Fe4 Ni3 V1 in Immm was studied in r²SCAN (remark: metallic, and in good metals electrons carry most of the heat), where its bulk over shear modulus equals 2.57, its longitudinal sound speed equals 5.86 km/s, its transverse sound speed equals 2.97 km/s, its mean sound speed equals 3.33 km/s, its Debye temperature equals 438 K and its minimum lattice thermal conductivity equals 1.3 W/(m K).
Within r²SCAN, Co5 Ni1 Se8 in F-43m (remark: metallic, and in good metals electrons carry most of the heat) is found to have a bulk over shear modulus of 2.08, a longitudinal sound speed of 4.68 km/s, a transverse sound speed of 2.53 km/s, a mean sound speed of 2.83 km/s, a Debye temperature of 325 K and a minimum lattice thermal conductivity of 0.81 W/(m K).
Within r²SCAN, In1 Ni7 P2 in I4/mmm (remark: metallic, and in good metals electrons carry most of the heat) is found to have a bulk over shear modulus of 2.60, a longitudinal sound speed of 5.96 km/s, a transverse sound speed of 3.00 km/s, a mean sound speed of 3.37 km/s, a Debye temperature of 438 K and a minimum lattice thermal conductivity of 1.3 W/(m K).
Ba3 La1 O9 Rh2 in P-3m1 was studied in r²SCAN, where its bulk over shear modulus equals 2.29, its longitudinal sound speed equals 5.59 km/s, its transverse sound speed equals 2.94 km/s, its mean sound speed equals 3.29 km/s, its Debye temperature equals 400 K and its minimum lattice thermal conductivity equals 1.1 W/(m K).
Within r²SCAN, O1 Ti4 in Pmmm (remark: metallic, and in good metals electrons carry most of the heat) is found to have a bulk over shear modulus of 1.50, a longitudinal sound speed of 7.49 km/s, a transverse sound speed of 4.44 km/s, a mean sound speed of 4.92 km/s, a Debye temperature of 606 K and a minimum lattice thermal conductivity of 1.6 W/(m K).
Ir3 Rh3 V2 in Amm2 was studied in r²SCAN (remark: metallic, and in good metals electrons carry most of the heat), where its bulk over shear modulus equals 1.85, its longitudinal sound speed equals 5.99 km/s, its transverse sound speed equals 3.36 km/s, its mean sound speed equals 3.73 km/s, its Debye temperature equals 466 K and its minimum lattice thermal conductivity equals 1.2 W/(m K).
Within r²SCAN+rVV10, Ag1 Ba1 Bi1 in P63/mmc is found to have a bulk over shear modulus of 1.55, a longitudinal sound speed of 3.14 km/s, a transverse sound speed of 1.85 km/s, a mean sound speed of 2.05 km/s, a Debye temperature of 191 K and a minimum lattice thermal conductivity of 0.37 W/(m K). In the lab, Ag1 Ba1 Bi1 (P63/mmc) shows a Debye temperature of 173 K (single crystal, calorimetric, low-temperature Cp/T fit with T^3 and T^5 terms).
Within r²SCAN, Al1 Pt1 Sr1 Zn2 in Imm2 (remark: metallic, and in good metals electrons carry most of the heat) is found to have a bulk over shear modulus of 2.71, a longitudinal sound speed of 3.85 km/s, a transverse sound speed of 1.92 km/s, a mean sound speed of 2.15 km/s, a Debye temperature of 235 K and a minimum lattice thermal conductivity of 0.58 W/(m K).